DFT results

Q: What does AM05 give for CsCl-type RhAl?
A: The density of states within about 0.2 eV of the Fermi level is 0.288 states/eV per atom and the mean Fermi velocity is 5.476 10⁵ m/s.

Task: estimate the vdW-DF2 result for the (10-11) hexagonal close-packed Ni surface (t_film = 3.7 Å).
Answer: density of states within about 0.2 eV of the Fermi level 2.126 states/eV per atom, spin polarisation near the Fermi level -83.16 % and largest spin moment on one atom 0.781 μB

Task: estimate the LDA (VWN) result for MAX-phase Mo2GaC ([0001] axis strained by -2.4%, remaining dimensions unchanged).
Answer: density of states within about 0.2 eV of the Fermi level 0.558 states/eV per atom

Q: What does MN15-L give for La4O3 (I4/mmm, no. 139) (+1% (001) biaxial strain)?
A: The density of states within about 0.2 eV of the Fermi level is 0.675 states/eV per atom.

Task: estimate the DFT (PBEsol) result for WCuAl (P3112, no. 151).
Answer: density of states within about 0.2 eV of the Fermi level 0.615 states/eV per atom, elastic constant C11 224.2 GPa, elastic constant C12 163.1 GPa, elastic constant C13 129.0 GPa, elastic constant C33 335.2 GPa and elastic constant C44 67.47 GPa

Q: What does DFT (PBEsol) give for Ti2CGe MAX phase (P63/mmc) (+0.5% biaxial strain in the (10-10) plane)?
A: The density of states within about 0.2 eV of the Fermi level is 0.395 states/eV per atom, the energy relative to the unstrained cell is 0.717 meV/atom and the mean in-plane stress, positive in tension is 1.725 GPa.

Task: estimate the DFT (PBEsol) result for Pu4SeS3 (Pm-3m) (+1.6% biaxial strain in the (001) plane).
Answer: density of states within about 0.2 eV of the Fermi level 3.280 states/eV per atom, spin polarisation near the Fermi level 90.19 %, largest spin moment on one atom 4.936 μB and mean in-plane stress, positive in tension 3.366 GPa

Task: estimate the hybrid DFT (HSE06) result for Y2PdAg (Fm-3m, no. 225).
Answer: density of states within about 0.2 eV of the Fermi level 0.598 states/eV per atom and mean Fermi velocity 6.520 10⁵ m/s

Task: estimate the HSE12s result for BaMn2Sb2 (I4/mmm, no. 139) (ε_[100] = +3%, uniaxial) (remark: not the ground state).
Answer: density of states within about 0.2 eV of the Fermi level 0.097 states/eV per atom, spin polarisation near the Fermi level -22.75 % and largest spin moment on one atom 4.738 μB
Experimentally, unstrained BaMn2Sb2 (tetragonal ThCr2Si2-type, I4/mmm) has an ordered moment of 3.83 μB (single crystal, for Mn, 6 K, single-crystal neutron diffraction).

Q: What does DFT (r2SCAN) give for TaPt2Pd (Pmmn) (+0.8% biaxial strain in the (001) plane)?
A: The density of states within about 0.2 eV of the Fermi level is 0.416 states/eV per atom, the energy relative to the unstrained cell is 2.765 meV/atom and the mean in-plane stress, positive in tension is 3.470 GPa.

Q: What does hybrid DFT (HSE06) give for Co4Pt5Cu (P4/mmm, no. 123) (+3% (001) biaxial strain)?
A: The density of states within about 0.2 eV of the Fermi level is 0.369 states/eV per atom, the spin polarisation near the Fermi level is -39.39 % and the largest spin moment on one atom is 2.402 μB.

Task: estimate the DFT (PBEsol) result for Y3AuZn2 (P4/mmm, no. 123).
Answer: density of states within about 0.2 eV of the Fermi level 0.816 states/eV per atom, shear modulus (Hill average) 36.08 GPa, Young's modulus (Hill average) 93.12 GPa, elastic constant C11 109.7 GPa, elastic constant C12 59.03 GPa and elastic constant C13 55.53 GPa

Task: estimate the hybrid DFT (HSE06) result for Pt2CoIn (P4/mmm, no. 123).
Answer: density of states within about 0.2 eV of the Fermi level 0.320 states/eV per atom, spin polarisation near the Fermi level -41.60 %, shear modulus (Hill average) 62.24 GPa, Young's modulus (Hill average) 167.3 GPa, elastic constant C11 224.4 GPa and elastic constant C12 158.2 GPa

Task: estimate the WC result for Fe6GaGe (P-6m2, no. 187).
Answer: density of states within about 0.2 eV of the Fermi level 0.616 states/eV per atom, spin polarisation near the Fermi level -23.42 % and largest spin moment on one atom 2.190 μB

Q: What does DFT (r2SCAN) give for ZrV2 (P6/mmm, no. 191)?
A: The density of states within about 0.2 eV of the Fermi level is 1.477 states/eV per atom.

Task: estimate the DFT (PBEsol) result for a (110) thin film of Ta3Nb4Rh (thickness ≈ 9 Å, Zr substituted for the outermost Nb).
Answer: density of states within about 0.2 eV of the Fermi level 1.284 states/eV per atom